Calculated properties

DFT (LDA) gives WRu3C4 (R3m) (remark: doubtful: it relaxed to a cell whose proportions differ from the given one's by over 8%) a DOS within ~0.2 eV of EF of 0.437 states/eV per atom.
r2SCAN+rVV10 predicts that WMo2Te2S4 (P3m1) has a λ at the reflectance dip of 400 nm and a reflectivity at the dip wavelength of 40 %.
PET-OMat-S+D3(BJ) (machine-learned potential) predicts that TeAsBr (P3m1) has a shear modulus (VRH average) of 14.39 GPa, a VRH-averaged elastic modulus E of 35.31 GPa, a C11 of 64.87 GPa, a C12 of 15.35 GPa, a C13 of 8.67 GPa and a C33 of 23.59 GPa.
DFT (r2SCAN) predicts that KNaGdNbO₅ (P4/nmm, no. 129) has a bulk-to-shear modulus ratio of 2.06, a longitudinal sound velocity vL of 5.36 km s⁻¹, a transverse sound velocity of 2.91 km s⁻¹, an average acoustic velocity of 3.24 km s⁻¹, a Debye characteristic temperature of 395 K and a κ_min of 1.0 W/(m·K).
r2SCAN+rVV10 predicts that In₂BiAs (I4̄2d, no. 122) has an In c-axis RMS displacement at 298 K of 0.135 Å, an rms thermal displacement of In atoms normal to the c axis at 298 K of 0.135 Å, a Bi c-axis RMS displacement at 298 K of 0.133 Å, an rms thermal displacement of Bi atoms normal to the c axis at 298 K of 0.124 Å, an As c-axis RMS displacement at 298 K of 0.115 Å and an rms thermal displacement of As atoms normal to the c axis at 298 K of 0.119 Å.
DFT (r2SCAN) gives ZrO (C2/m, no. 12) a cell volume per atom of 14 Å3/atom. Experiment gives ZrO (Fm-3m) a volume of 12.33 Å³/atom (diffraction).
DFT (r2SCAN) gives the 2p core orbital of nickel in SrNiO₃ (P6₃mc, no. 186) (reference: NiAl, in space group 221) a core-level binding energy referenced to the VBM of 854.81 eV, a core-level shift of 2.01 eV, an initial-state core-level shift of 1.08 eV and a core-level shift due to final-state effects of 0.93 eV.
DFT (r2SCAN) predicts that Ti4InPbN2 (P-6m2) (on the lattice of Ti4InGeN2) has a DOS within ~0.2 eV of EF of 0.636 states/eV per atom.
r2SCAN+rVV10 gives AuGaBrCl₃ (P1, no. 1) a cell volume per atom of 28 Å3/atom.
DFT (r2SCAN) predicts that Ni₆Sn₂P (P6̄2m, no. 189) has a ħω_p (intraband, unscreened) of 3.73 eV, a lowest bare plasma energy over all polarisations of 3.63 eV, a lowest-energy plasmon of 18.05 eV, a −ε1/ε2 at 633 nm of 0.20, a percentage of solar radiation absorbed by an opaque slab of 41 % and a visible light transmittance of a 10 nm film of 22 %.
r2SCAN+rVV10 gives PtSnTe (Pca21) (temperature: 300) a lattice thermal conductivity along the c axis at 300 K (BTE, r2SCAN) of 11.07 W/(m·K).
DFT (PBEsol) gives SrB₆ (Pm3̄m, no. 221) a D_calc of 3.477 g/cc, an avg. NN distance rNN of 1.890 Å, a unit-cell edge length a of 4.176 Å and a ⟨dNN⟩ (Sr site, 24-fold coordination) of 3.072 Å. In experiments on it, the density is 3.43 g/cm³ (cubic) and a = 4.195 Å (CaB6 type).
DFT (r2SCAN) gives Cu2PdTe2Se (C2/m) a Se-site Vzz of -11.5 ×10²¹ V/m² and a Se quadrupolar asymmetry parameter ηQ of 0.62.
DFT (r2SCAN) predicts that Ba₂Pd₆GeTe (C2/m, no. 12) has a Drude plasma frequency of 2.57 eV, a root-mean-square Fermi velocity of 4.21 ×10⁵ m/s, a ρλ of 33.6 ×10⁻¹⁶ Ω m², a min. plasma freq. of 2.32 eV, a highest plasma frequency ωp in any direction of 2.85 eV and a product of resistivity and electron mean free path along the most favourable axis of 27.8 ×10⁻¹⁶ Ω m².
r2SCAN with spin–orbit coupling gives NaPb (I41/acd) a r2SCAN band gap with spin-orbit coupling of 0.34 eV.
DFT (r2SCAN) predicts that NbCoRuGa (F4̄3m, no. 216) (remark: metallic, and in good metals electrons carry most of the heat) has a bulk-to-shear modulus ratio of 2.66, a longitudinal sound velocity vL of 5.82 km s⁻¹, a transverse sound velocity of 2.91 km s⁻¹, an average acoustic velocity of 3.26 km s⁻¹, a Debye characteristic temperature of 403 K and a κ_min of 1.1 W/(m·K).
r2SCAN+rVV10 predicts that PdTiS₂ (P2₁/m, no. 11) has a cell volume per atom of 17 Å3/atom.
DFT (r2SCAN) gives Ca2MnIr3 (R-3m) a DOS at the Fermi level of 0.75 per eV per atom.
DFT (r2SCAN) predicts that La₅Sc₄Au₄ (I4/m, no. 87) has a bulk modulus K of 51 GPa.
r2SCAN+rVV10 shifted to the HSE06 gap gives C₂₂H₂₄N₄O₄Zn (P1̄, no. 2) a long-wavelength limit of the optical refractive index n∞ of 1.81, a high-frequency dielectric constant of 3.26, a refractive index n (λ = 589 nm) of 1.89, a long-wavelength Δn of 0.426, a birefringence at 589 nm of 0.545 and an Abbe value of 11.
r2SCAN+rVV10 gives the CdGeAs₂(100)/MgGeP₂(001) interface a work of separation W_sep of 2.21 J m-2, a shortest cross-interface distance d_min of 2.32 Å and an interface dipole of -0.36 eV.
PET-OMat-S (machine-learned potential) gives CsRhSe₂ (P3̄m1, no. 164) (remark: without LO-TO splitting) a maximum zone-center phonon frequency (no LO-TO splitting) of 221 cm^-1.
DFT (r2SCAN) gives CsLi2(OH)3 (P21/m) a splitting of the top two valence bands of 0.00 eV.
DFT (r2SCAN) gives La3Co4Ga4 (I-43m) an elastic stiffness C11 of 132 GPa, an elastic stiffness C12 of 52.0 GPa and an elastic stiffness C44 of 43.2 GPa.